We ran LDA on YCo2Sb2 (#139) (remark: without LO-TO splitting) and found that its highest Γ-point phonon frequency is 277 1/cm.
When cesium hydrogen sulfate (#11) is calculated with r²SCAN (remark: has imaginary modes; without LO-TO splitting), the highest Γ-point phonon frequency is 1544 1/cm.
We ran PET-OMAD-S+D3(BJ) (machine-learned potential) on Cd3STe2 (#44) (-3% (001) biaxial strain) (remark: without LO-TO splitting) and found that its highest Γ-point phonon frequency is 282 1/cm.
We ran r²SCAN on AuCuSc2Te4 (#121) (remark: without LO-TO splitting) and found that its highest Γ-point phonon frequency is 240 1/cm.
We ran optPBE-vdW on NbWSSe3 (P3m1) (remark: without LO-TO splitting) and found that its highest Γ-point phonon frequency is 382 1/cm.
When Sr5MgO6 (#12) ((100)-plane biaxial strain: +3%, cell clamped out of plane) is calculated with r²SCAN+D3(BJ)-ATM (remark: without LO-TO splitting), the highest Γ-point phonon frequency is 439 1/cm.
We ran r²SCAN on zinc blende aluminum nitride (at 3 GPa) (remark: without LO-TO splitting) and found that its highest Γ-point phonon frequency is 681 1/cm. Experiment gives AlN (F-43m) a highest zone-centre phonon of 646 cm⁻¹ (film, infrared spectroscopic ellipsometry).
When KCaBiI6 (#149) ((0001)-plane biaxial strain: +1.6%, cell clamped out of plane) is calculated with r²SCAN (remark: without LO-TO splitting), the highest Γ-point phonon frequency is 170 1/cm.